1. Ti2V2Cu3 (P3m1): hybrid DFT (HSE06) calculated E_g 0.00 eV
2. Ba2Cl3Br (P-3m1): SCAN0 calculated E_g 5.97 eV
3. AgAl3As2Te2 (P-4m2), (100)-plane biaxial strain: -0.8%: DD-RSH-CAM calculated E_g 1.65 eV
4. Li2AcBS4 (I-42m): hybrid DFT (HSE06) calculated E_g 2.83 eV
5. Li2AuCl (Fm-3m): DFT (r2SCAN) calculated E_g 1.27 eV
6. Sr2AgAuBi2 (P3m1): hybrid DFT (HSE06) calculated E_g 0.00 eV
7. KNaPb2Cl6 (R3): hybrid DFT (HSE06) calculated E_g 4.26 eV
8. C13H11N (Pc): hybrid DFT (HSE06) calculated E_g 3.08 eV
9. Bi2S3 (R-3m): hybrid DFT (HSE06) calculated E_g 1.28 eV; vs expt.: Bi2S3 (orthorhombic, Pnma): band gap 1.3 eV
10. CsO3Cl (R3m): hybrid DFT (HSE06) calculated E_g 7.31 eV
11. Mn3Al2Sn5Si4 (P4/mmm): DFT (r2SCAN) calculated E_g 0.00 eV
12. Ti3Co2Ga3 (P-62m): BLYP calculated E_g 0.00 eV
13. Pt2Sc2O7 (Fd-3m): hybrid DFT (HSE06) calculated E_g 3.56 eV
14. PdPt2Te3Se3 (R3): DFT (PBEsol) calculated E_g 0.00 eV
15. Cs2YNpSe4 (P2/m): hybrid DFT (HSE06) calculated E_g 1.60 eV
16. Ba3Ir2O9 (P6_3/mmc): hybrid DFT (HSE06) calculated E_g 2.19 eV